First-principles data

- CoLiPO$_{4}$ in Pnma: HSE sizes of the largest moments within atomic spheres (Co) 2.63 μB; vs observed: ordered moment = 3.35 μB (olivine, for Co)
- ZrS$_{2}$ in R$\bar{3}$m, at p = 1.5 GPa: HSE06+D3(BJ) volume 21.2 Å³/atom
- AgFeSc$_{3}$ in P2$_{1}$/m: r²SCAN plasma frequency 1.92 eV, rms Fermi velocity 2.12 ×10⁵ m/s, resistivity times mean free path 33.6 ×10⁻¹⁶ Ω m², lowest plasma frequency 1.49 eV, highest plasma frequency 2.51 eV, resistivity times mean free path along best axis 24.7 ×10⁻¹⁶ Ω m²
- Ga$_{2}$GeSe in I$\bar{4}$2d: r2SCAN+rVV10 density 5.15 g/cm³, energy above competing phases -1 meV/atom, cohesive energy 3.55 eV/atom